Calculated properties

In experiments on CaZn2 (Imma), a = 4.591, b = 7.337, c = 7.667 Å (on the paper's own axes). Within B3LYP, the Ca-Zn compound CaZn2 in Imma is found to have a lattice constant a of 4.657 Å, a lattice constant b of 7.483 Å and a lattice constant c of 7.669 Å.
iron yttrium oxide (Fe2YO) in Imma (-1.5% uniaxial deformation along [010]) was studied in GGA-PBEsol, where its lattice constant a equals 4.889 Å, its lattice constant b equals 6.881 Å, its lattice constant c equals 6.570 Å, its density equals 6.508 g/cm³, its mean distance to the nearest neighbour equals 1.989 Å and its shortest distance from O to its first shell of neighbours equals 1.727 Å.
the Sc-Zr-Fe compound Sc4ZrFe5 in P4/mmm (pressure: 2 GPa) was studied in r²SCAN (remark: doubtful: the cell's symmetry or starting geometry may have kept it from a lower structure), where its lattice constant a equals 3.133 Å, its lattice constant c equals 16.82 Å, its density equals 5.535 g/cm³, its mean distance to the nearest neighbour equals 2.772 Å, its shortest distance from Sc to its first shell of neighbours equals 2.777 Å and its longest distance from Sc to its first shell of neighbours equals 2.808 Å.
Na2ZnGe2S6 in Cc was studied in HSE06+D3, where its lattice constant a equals 7.104 Å, its lattice constant b equals 12.210 Å, its lattice constant c equals 11.268 Å and its cell angle β equals 99.37 degrees.
Within r²SCAN, Ga3BP4 in R3m is found to have a lattice constant a of 3.705 Å, a lattice constant c of 36.55 Å, a density of 3.942 g/cm³ and a mean distance to the nearest neighbour of 2.209 Å.
Within r²SCAN+D3(BJ), VTeS in P2/m (magnetic ordering: ferromagnetic) is found to have a lattice constant a of 5.977 Å, a lattice constant b of 3.341 Å, a lattice constant c of 6.481 Å, a density of 5.436 g/cm³, a mean distance to the nearest neighbour of 2.469 Å and a β of the conventional cell of 96.28 °.
Experimentally, GeTe (R3m) has a = 4.163 Å (powder X-ray diffraction). Within HSE, alpha-GeTe is found to have a lattice constant a of 4.177 Å and a lattice constant c of 11.08 Å.
Experiment gives MgCu2SiSe4 (Pmn21) a = 7.953, b = 6.797, c = 6.507 Å (single crystal, 293 K, single-crystal X-ray diffraction, on the paper's own axes). Experiment gives unstrained MgCu2SiSe4 (orthorhombic, Pmn21) a density of 4.676 g/cm³ (single crystal, calculated from X-ray cell). Within r²SCAN, MgCu2SiSe4 in Pmn21 (+4.5% biaxial strain in the (010) plane) is found to have a lattice constant a of 8.307 Å, a lattice constant b of 6.529 Å, a lattice constant c of 6.807 Å, a density of 4.457 g/cm³, a mean distance to the nearest neighbour of 2.387 Å and a shortest distance from Si to its first shell of neighbours of 2.295 Å.
Cd_{Al} (site 2 of 2) in In4Al2NP5 in Pm (1 in every 4 substituted) was studied in r²SCAN, where its lattice constant a equals 6.899 Å, its lattice constant b equals 3.966 Å, its lattice constant c equals 9.818 Å, its mean distance from the doped site to its 4 nearest neighbours equals 2.522 Å and its change in volume per atom equals 1.516 %.
Within r²SCAN, potassium lanthanum tantalum oxide (KLa2TaO6) in R3 is found to have a lattice constant a of 6.092 Å and a lattice constant c of 14.43 Å.
In the lab, LuRh2 (Fd-3m) shows a = 7.422 Å (diffraction). Within GGA-PBEsol, LuRh2 Laves phase is found to have a lattice constant a of 7.370 Å.
Hf3PtS2Se6 in P2/m was studied in HSE06+D3, where its lattice constant a equals 6.300 Å, its lattice constant b equals 3.681 Å, its lattice constant c equals 12.38 Å, its density equals 7.340 g/cm³, its mean distance to the nearest neighbour equals 2.562 Å and its β of the conventional cell equals 90.91 °.